First-principles data

We ran MACE-MPA-0 (machine-learned potential) on MgCo2P2 [Fmmm, orthorhombic] and found that its mean atomic volume is 12.7 Å^3/atom.
When ordered Mg0.5Cd0.5HOCl [P3m1, trigonal] is calculated with PBEsol, the mean atomic volume is 13.8 Å^3/atom.
When Rb3HgF6 [P21/c, monoclinic] is calculated with r2SCAN, the mean atomic volume is 20.6 Å^3/atom.
We ran SCAN+rVV10 on Li3TaO4 [Pm, monoclinic] (remark: doubtful: the cell isn't fully relaxed) and found that its mean atomic volume is 11.6 Å^3/atom. In the lab, Li3TaO4 (C2/c) shows a volume of 9.43 Å³/atom (293 K, diffraction).
We ran r2SCAN+rVV10 on SbAs3Te6 [Cm, monoclinic] and found that its mean atomic volume is 30.4 Å^3/atom.
When MoPt4Ni4 [I4/mmm, tetragonal] is calculated with PBEsol, the mean atomic volume is 13.1 Å^3/atom.
We ran HSE06 on Rb2Al2As2O [P-1] and found that its mean atomic volume is 24.4 Å^3/atom.
We ran r2SCAN on Na3HF2 [Immm, orthorhombic] and found that its mean atomic volume is 12.6 Å^3/atom.
When HfZr2N2 [Immm, orthorhombic] is calculated with r2SCAN, the mean atomic volume is 14.4 Å^3/atom.
When DyNiAl2 [Cmcm] is calculated with r2SCAN+rVV10, the mean atomic volume is 17.4 Å^3/atom.
We ran SevenNet-l3i5 (machine-learned potential) on MnFeSn [Pnma, orthorhombic] and found that its mean atomic volume is 15.3 Å^3/atom.
When ordered Sn0.2Ge0.1Si0.7 [Imm2, orthorhombic] is calculated with rev-vdW-DF2, the mean atomic volume is 23.5 Å^3/atom.
We ran HSE06 on MgMnPt2 [Cmmm, orthorhombic] and found that its mean atomic volume is 15.4 Å^3/atom.
When CdMn2WO6 [P-1, triclinic] is calculated with r2SCAN+U+rVV10, the mean atomic volume is 12.3 Å^3/atom.
We ran HSE06 on scheelite LuNbO4 [I41/a, tetragonal] (+1.6% biaxial strain parallel to (001)) and found that its mean atomic volume is 12.3 Å^3/atom.
We ran PET-OMat-S (machine-learned potential) on Pb3Cd2S2Se3 [R3m, rhombohedral] and found that its mean atomic volume is 26.2 Å^3/atom.